formula & symmetry & measured & functional & average volume per atom [Å³/atom] \\
\hline
La4AsP2Te & P2/m & - & r²SCAN+rVV10 & 29.5 \\
Sr2CaSe3 & P-3m1 & - & r2SCAN & 29.3 \\
Sc6MgIn5 & Immm & - & r2SCAN & 22.3 \\
Nb2RuIr5 & Pbam & - & r2SCAN & 14.8 \\
SrLa$_{12}$Sn$_{2}$TcO$_{24}$ & R-3 & - & r2SCAN & 17.4 \\
LiNbWO$_{6}$ & R3 & LiNbWO6 (P-421m): volume 11.29 Å³/atom (diffraction) & r²SCANh & 12.5 \\
SnGe$_{2}$O$_{6}$ & C2/c & - & r2SCAN & 13.3 \\
C$_{6}$H$_{4}$Ag$_{2}$N$_{2}$O$_{5}$ & P2$_{1}$/c & volume 10.87 Å³/atom (293 K, diffraction) & r²SCAN+rVV10 & 10.1 \\